Q: What does r2SCAN+rVV10 give for Cs$_8$Au$_3$Cl$_4$ (C2/m)?
A: The 5p orbital population per Cs atom (occupied states) is 6.0, the Cs 5p-band center vs. E$_F$ (occupied states) is -10.58 eV, the 5d orbital population per Au atom (occupied states) is 10, the Au 5d-band center vs. E$_F$ (occupied states) is -4.38 eV, the 3p orbital population per Cl atom (occupied states) is 5.8 and the Cl 3p-band center vs. E$_F$ (occupied states) is -4.95 eV.

Q: What does r2SCAN meta-GGA give for RhSbS (P213)?
A: The hull distance is 0.0 meV/atom, the cohesive energy E$_c$ is 4.32 eV per atom, the mass per unit volume is 7.63 g/cc and the formation energy per atom including spin-orbit coupling is -0.672 eV per atom.
Measurements on it find a density of 7.79 g/cm³ (pyrite type, 298 K, ordered, X-ray density).

Task: estimate the r2SCAN meta-GGA result for Nb$_2$TiSiC$_4$ (P3m1) (+1.5% shear, axes [1$\bar{1}$00] and [0001]).
Answer: lowest zone-centre optic mode frequency (negative when imaginary) 86.80 cm-1

Q: What does r2SCAN meta-GGA give for MgTiCo2 (P4/mmm)?
A: The nearest-neighbour Mg–Co distance is 2.58 angstrom and the nearest-neighbour Ti–Co distance is 2.58 angstrom.

Q: What does HSE06 hybrid DFT give for alpha-GeSe (Pnma)?
A: The calculated minimum direct energy gap is 1.40 eV.
Experiment gives it a smallest direct gap of 1.15 eV (single crystal, room-temperature absorption).

Task: estimate the PBE0 result for the tantalum-zirconium pair (TaHf–ZrHf) in monoclinic hafnium dioxide (P2$_1$/c).
Answer: binding energy ((Ta$_\text{Hf}$–Zr$_\text{Hf}$)$^{+}$ formed from Ta$_\text{Hf}^{+}$ + Zr$_\text{Hf}^{0}$, positive if bound) 0.01 eV, binding energy ((Ta$_\text{Hf}$–Zr$_\text{Hf}$)$^{0}$ formed from Ta$_\text{Hf}^{0}$ + Zr$_\text{Hf}^{0}$, positive if bound) 0.01 eV and binding energy ((Ta$_\text{Hf}$–Zr$_\text{Hf}$)$^{-}$ formed from Ta$_\text{Hf}^{-}$ + Zr$_\text{Hf}^{0}$, positive if bound) 0.03 eV

Q: What does r2SCAN + spin-orbit coupling give for p-type carriers in W$_2$NiB$_2$ (Immm) (remark: The undoped crystal's own electrons and holes change the coefficient by 10 μV/K or more up to 10²¹ per cm³ at 300 K, up to 10²¹ at 600 K and up to 10²¹ at 900 K, and the second set's often at heavier doping and lower temperature too. Those values hang on the overlap, and on giving electrons and holes the same relaxation time. r2SCAN can close a real gap. HSE06 gives these bands no gap)?
A: The S (600 K, doping 1e+18 cm⁻³) is 14 uV/K, the S (600 K, doping 1e+19 cm⁻³) is 14 uV/K, the S (600 K, doping 1e+20 cm⁻³) is 15 uV/K and the S (600 K, doping 1e+21 cm⁻³) is 30 uV/K.

Q: What does r2SCAN meta-GGA give for ScV$_2$Al$_4$ (I4/mmm)?
A: The elastic tensor component C$_{11}$ is 203 GPa, the elastic tensor component C$_{12}$ is 90.9 GPa, the elastic tensor component C$_{13}$ is 41.2 GPa, the elastic tensor component C$_{33}$ is 231 GPa, the elastic tensor component C$_{44}$ is 93.0 GPa and the elastic tensor component C$_{66}$ is 115 GPa.

Task: estimate the PET-OMat-S (machine-learned potential) result for AuSnBi (P$\bar{4}$3m).
Answer: B$_0$ 66 GPa

Task: estimate the r2SCAN+rVV10 result for TaP(001) on top of Ba$_3$As$_{14}$(010).
Answer: minimum atom–atom distance between film and substrate 2.56 angstrom

Q: What does r2SCAN meta-GGA give for Ni5GaSi (P4/mmm)?
A: The μ$_{0M}$ is 0.040 T and the spin polarization of the density of states at the Fermi level is -48 %.

Task: estimate the BEEF-vdW result for TaPtAl (F$\bar{4}$3m).
Answer: volume per atom 18.7 Å³/atom